## AgCu$_2$Sn$_4$ (No. 166)
SevenNet-0 (machine-learned potential) results
atomic volume: 22.0 Å^3/atom

## Na2TlSb (Fm-3m)
r2SCAN+rVV10 results
atomic volume: 26.1 Å^3/atom

## Pb4GaTaO8 (Cmmm)
r²SCAN results
atomic volume: 14.4 Å^3/atom

## PbSe$_2$ (No. 62)
r²SCAN results
atomic volume: 31.6 Å^3/atom

## CsCl-type ScZn
GGA-PBEsol results
atomic volume: 18.0 Å^3/atom
expt.: volume = 18.80 Å³/atom (diffraction)

## Ag3SiF8 (C222)
r²SCAN results
atomic volume: 16.3 Å^3/atom

## Cs$_3$Ag$_2$Cl$_2$Br$_3$ (No. 139)
rev-vdW-DF2 results
atomic volume: 37.4 Å^3/atom

## Fe$_2$Pd (No. 65)
HSE results
atomic volume: 14.0 Å^3/atom

## Ta2FeAl3 (P63/mmc)
r²SCAN results
atomic volume: 14.8 Å^3/atom

## Sc$_4$Pt$_2$Zn (No. 166)
r²SCAN results
atomic volume: 19.7 Å^3/atom

## ScAlCO (No. 186), uniaxial [1$\bar{1}$00] strain of -1.6%
r²SCAN results
atomic volume: 11.5 Å^3/atom
expt.: unstrained ScAlCO (R-3m): volume = 11.55 Å³/atom (293 K, diffraction)

## NaCl-type BaTe, at 1 gigapascals
GGA-PBEsol results
atomic volume: 40.8 Å^3/atom
expt.: BaTe (Fm-3m) at ambient pressure: volume = 42.62 Å³/atom (diffraction)